DFT results

Crystal & Space group & Case & Functional & Average volume per atom [A^3/atom] & lab value \\
\hline
PdBa & Fm$\bar{3}$m & - & r2SCAN meta-GGA & 33.4 & - \\
AlAg & P3m1 & - & optB86b-vdW & 16.7 & AlAg (R-3m): volume 17.18 Å³/atom (diffraction) \\
Sn$_{2}$Ge$_{2}$C & Cm & - & PET-OMAD-S (machine-learned potential) & 21.4 & - \\
Sr8NiSn & I4/mmm & no spin & r2SCAN meta-GGA & 50.9 & - \\
W$_{2}$SnBa$_{4}$O$_{12}$ & R$\bar{3}$m & - & DFT (PBEsol) & 13.9 & - \\
ZnSiPAs & R3m & - & SevenNet-l3i5 (machine-learned potential) & 21.3 & - \\
ordered Zr$_{0.5}$Ti$_{0.5}$Si$_{2}$ & Amm2 & - & DFT (PBEsol) & 15.2 & - \\
Au$_{4}$P$_{2}$S$_{6}$ & P1 & - & optB86b-vdW & 21.7 & - \\
Pt$_{3}$Ni$_{3}$Zr$_{2}$ & P$\bar{6}$m2 & - & r2SCAN meta-GGA & 14.8 & - \\
TlAu$_{2}$Sc$_{2}$ & P4/mbm & - & r2SCAN meta-GGA & 20.6 & - \\
Cs$_{2}$S$_{2}$O$_{5}$ & P2$_{1}$/m & - & r²SCAN+rVV10 & 19.6 & - \\
AlCu & R$\bar{3}$m & - & PET-OMAD-S (machine-learned potential) & 13.5 & AlCu (C2/m): volume 14.03 Å³/atom (diffraction) \\
Ta$_{2}$Li$_{4}$O$_{5}$ & Pmma & - & r²SCAN+rVV10 & 10.2 & - \\
In$_{2}$Bi$_{2}$Te$_{3}$Se$_{2}$ & R$\bar{3}$m & - & r²SCAN+rVV10 & 32.7 & - \\
AlGa$_{2}$NAs$_{2}$ & I$\bar{4}$m2 & +2% biaxial strain in the (001) plane & DFT (PBEsol) & 18.7 & - \\
FeAl(PO4)2 & C2 & - & r²SCAN+U & 15.9 & - \\
Cs$_{3}$As & I4/mcm & - & r²SCAN+rVV10 & 70.2 & Cs3As (P63cm): volume 46.77 Å³/atom (293 K, diffraction) \\
Tc$_{3}$Cs$_{2}$Ge$_{3}$ & P$\bar{6}$m2 & - & r²SCAN+rVV10 & 27.7 & - \\
RhCu3 & Cmme & at 2 GPa & PET-OMat-S (machine-learned potential) & 12.5 & - \\
ordered In$_{0.5}$Ga$_{0.5}$P & P3m1 & - & PW91 & 23.7 & - \\
SnAuSb$_{8}$ & R$\bar{3}$m & - & r2SCAN meta-GGA & 27.9 & - \\
ThPbCl$_{6}$ & F222 & - & DFT (PBE) & 57.8 & - \\
YNiO3 & C2/m & - & r²SCAN+U & 10.6 & - \\
AlTi$_{6}$Ge & P4/mmm & - & r2SCAN meta-GGA & 16.2 & - \\